composition, source, volume of the unit cell [Å³]
"Ti3Li2ZnO8 (ordered spinel, P4332, 56 atoms per cell, X-ray diffraction)", measured, 586.8
"As2Te3 (R-3m, hexagonal axes, 15 atoms per cell, 300 K, powder diffraction)", measured, 418.3
"USnIr (Fe2P type, P-62m, Z = 3, X-ray diffraction)", measured, 188.9
"Cs2SiP2 (Ibam, 20 atoms per cell, diffraction)", measured, 653.2
"Ca3Al2Si3O12 (grossular, Ia-3d, 160 atoms per cell, synthetic end member)", measured, 1664
"TmCo4B4 (P42/nmc, Z = 2, 298 K)", measured, 175.1
"Ti2AlN (P63/mmc, 8 atoms per cell, powder)", measured, 105.3
"Nb3CoS6 (P6322, 20 atoms per cell, powder neutron diffraction)", measured, 340.2